Calculated properties

According to DFT (PBEsol), the cesium indium bromide CsIn4Br5 [I4/m, tetragonal] (keeping the CsIn4I5 lattice) has a lowest optical phonon at the zone centre (negative if imaginary) of -37.60 cm⁻¹, a mean electronic relative permittivity of 4.256 and a long-wavelength refractive index (mean over directions) of 2.063.
At the r2SCAN with spin–orbit coupling level, Bi2OSe2 [Cmc2_1, orthorhombic] (remark: The undoped crystal's own electrons and holes change the coefficient by 10 μV/K or more up to 10¹⁸ per cm³ at 600 K and up to 10¹⁹ at 900 K, and the second set's often at heavier doping and lower temperature too. Those values, of which some even have their sign reversed, hang on the gap, and on giving electrons and holes the same relaxation time. r2SCAN usually makes a gap too narrow. HSE06 gives these bands a gap of 0.79 eV) shows a undoped conductivity over relaxation time (a, 300 K) of 1.1e-05 ×10¹⁸ per Ω m s, a undoped conductivity over relaxation time (a, 600 K) of 0.011 ×10¹⁸ per Ω m s, a undoped conductivity over relaxation time (a, 900 K) of 0.14 ×10¹⁸ per Ω m s, a undoped conductivity over relaxation time (b, 300 K) of 1.1e-05 ×10¹⁸ per Ω m s, a undoped conductivity over relaxation time (b, 600 K) of 0.011 ×10¹⁸ per Ω m s and a undoped conductivity over relaxation time (b, 900 K) of 0.14 ×10¹⁸ per Ω m s.
According to PBEsol+DMFT, the tungsten molybdenum chromium nitride WMo2CrN4 [P-6m2, hexagonal] has a largest lasting moment of a d shell in the paramagnet of 0.593 μB and a largest instantaneous moment of a d shell of 1.990 μB.
According to DFT (r2SCAN), the europium lutetium copper sulfide EuLuCuS3 [Cmcm, orthorhombic] has an electrons per atom (filled shells, Eu 5d) of 1.4, an electrons per atom (filled shells, Eu 4f) of 6.9, a band centre from the valence band top (filled shells, Eu 4f) of -0.09 eV, an electrons per atom (filled shells, Lu 5d) of 2.0, an electrons per atom (filled shells, Lu 4f) of 14 and a band centre from the valence band top (filled shells, Lu 4f) of -5.79 eV.
At the hybrid DFT (HSE06) level, Zr substituting for Y (Zr_Y) in Y-Au-Bi compound Y3Au3Bi4 [I-43d, cubic] shows a transition level above valence band (+1/0) of 0.74 eV and a transition level below conduction band (+1/0) of 0.00 eV.
According to DFT (r2SCAN), the Ca-Sc-Au compound CaScAu2 [P4/mmm, tetragonal] has a states at Fermi level with spin-orbit coupling of 0.59 per eV per atom.
At the DFT (r2SCAN) level, the Ca-Au-Ga compound Ca2Au2Ga [C2/m, monoclinic] shows a volume of 23 Å³/atom.
At the r2SCAN+rVV10 level, BeSe(110) grown on InGaZnO4(11-20) shows a work of separation of 1.31 J/m², a shortest distance across of 1.51 Å and an interface dipole of 1.56 eV.
At the r2SCAN+U level, the cesium copper nickel oxide CsCuNi3O8 [P6_3/mmc, hexagonal] shows a net magnetic moment of 0.0 μB/atom.
According to hybrid DFT (HSE06), NH4MnAs3S6 [R3, rhombohedral] has a calculated least direct gap of 2.93 eV. In experiments on it, the band gap is 2.08 eV (optical absorption edge).
At the r2SCAN+rVV10 level, a (010) slab of Rb4P21I [Cmcm, orthorhombic] (terminated by half a layer of Rb over P, from the bulk band edges) shows a surface ionization energy of 4.3 eV.
At the r2SCAN shifted to the HSE06 gap level, the strontium cadmium uranium oxide SrCd2UO6 [R3, rhombohedral] shows a refractive index at long wavelengths of 2.00, an electronic permittivity of 4.01, a refractive index at 589 nm of 2.05, a birefringence at long wavelengths of 0.033, a birefringence at 589 nm of 0.037 and a Abbe number of 27.
At the DFT (r2SCAN) level, the W-Ni compound WNi3 [C2/m, monoclinic] shows a density of 12.85 g/cm³, a cohesive energy of 5.54 eV/atom and a states at Fermi level of 0.484 per eV per atom.
At the r2SCAN+rVV10 level, CsAgHfTe2Se [P21/m] shows an energy above hull of 0.0 meV/atom, a cohesive energy of 4.14 eV/atom, a density of 6.68 g/cm³ and a formation energy with spin-orbit coupling of -1.073 eV/atom.
At the DFT (r2SCAN) level, the Sc-Cu-In compound ScCuIn5 [P4/mmm, tetragonal] shows an interband ε2 (0.5 eV) of 74, an interband ε2 (0.75 eV) of 68, an interband ε2 (1 eV) of 38, an interband ε2 (1.25 eV) of 38, an interband ε2 (1.5 eV) of 34 and an interband ε2 (2 eV) of 28.
At the r2SCAN+rVV10 level, CeHSe2O6 [Pca2_1, orthorhombic] shows a formation energy of -1.7 eV/atom.
According to DFT (PBEsol), a (110) slab of Ca-Zn-Al compound CaZn2Al2 [P4/nmm, tetragonal] (6.2 Å slab) has a work function of 3.8 eV.
According to r2SCAN with spin–orbit coupling, Rb2NaLiSe2 [Ibam] has a valence spin splitting of 0.00 meV, a valence spin splitting coefficient α of 0.00 eV Å, a conduction spin splitting of 0.00 meV and a conduction spin splitting coefficient α of 0.00 eV Å.
According to hybrid DFT (HSE06), CaNiSe2O8 [R-3, rhombohedral] has a calculated band gap of 5.0 eV.
According to r2SCAN+U+rVV10 shifted to the HSE06 gap, the francium nickel iodide Fr2NiI5 [I4mm, tetragonal] has a refractive index at long wavelengths of 3.11, an electronic permittivity of 9.65, a refractive index at 589 nm of 2.21, a birefringence at long wavelengths of 0.976, a birefringence at 589 nm of 0.479 and an onset of direct absorption at 1 per μm of 0.55 eV.
According to optPBE-vdW, the barium silver gallium germanide BaAgGaGe2 [I-4m2, tetragonal] has a density of states within about 0.2 eV of the Fermi level of 0.314 states/eV per atom.
According to DFT (PBEsol), a (001) slab of Hf-Ir-Pd compound Hf2IrPd [Cmcm, orthorhombic] (8.6 Å slab) has a density of states within about 0.2 eV of the Fermi level of 0.682 states/eV per atom.
According to DFT (r2SCAN), the Sc-Zr-Ni-Zn compound ScZrNiZn [F-43m, cubic] has a unscreened plasma energy of free electrons of 3.43 eV, a lowest plasmon of 14.05 eV, a sunlight absorbed by an opaque piece of 47 %, a daylight through a 10 nm film of 32 % and a mean interband ε2 from 800 to 2500 nm of 32.
According to r2SCAN+U, a (01-15) slab of zinc manganese oxide ZnMn3O7 [R-3, rhombohedral] (terminated by O over O, Zn, O (out of MnO2), MnO (out of MnO2), Mn, O and MnO) has an outer atoms move out from slab middle (O) of -0.04 Å.
According to r2SCAN with HSE06 band edges, Cl substituting for F (Cl_F) in lithium gold fluoride LiAuF4 [C2/c, monoclinic] (8f site, fractional coordinates 0.13, 0.34, 0.18) has an emission width at 300 K (electron capture at charge +1) of 0.52 eV.
According to hybrid DFT (HSE06), interstitial Ta (Ta_i) in tantalum palladium selenide Ta2Pd3Se8 [Pbam, orthorhombic] has a transition level above valence band (+4/+3) of 0.01 eV and a transition level below conduction band (+4/+3) of 1.22 eV.
At the DFT (r2SCAN) level, AlRuO4 [P21/c] shows a rms displacement along one axis at 0 K (Al) of 0.044 Å, a rms displacement along one axis at 0 K (Ru) of 0.028 Å and a rms displacement along one axis at 0 K (O) of 0.050 Å.
According to a test of r2SCAN's magnetic order (no splitting calculated), the gadolinium yttrium oxide Gd5Y3O12 [I2_12_12_1, orthorhombic] (remark: not an altermagnet) has a mean altermagnetic splitting in HSE06 of 0.000 eV.
According to DFT (r2SCAN), the iridium zinc aluminum silicide Ir12Zn7Al4Si [P-3m1, trigonal] has a density of 14.99 g/cm³, an energy above competing phases of 6 meV/atom, a cohesive energy of 5.37 eV/atom and a states at Fermi level of 0.22 per eV per atom.
According to r2SCAN+rVV10, CuZn2GaTe4 [I-42m] has a distance to the next valence band of 0.00 eV.
According to DFT (r2SCAN), ZnNb4C2P [P-6m2, hexagonal] has a shear modulus of 123 GPa, a Young's modulus of 303 GPa, a Poisson ratio of 0.23, a density of 7.23 g/cm³, a hydrostatic bulk modulus of 187 GPa and a universal anisotropy index of 0.10.
At the DFT (r2SCAN) level, Zr6SiBi2 [P-62m, hexagonal] shows a calculated band gap of 0.0 eV.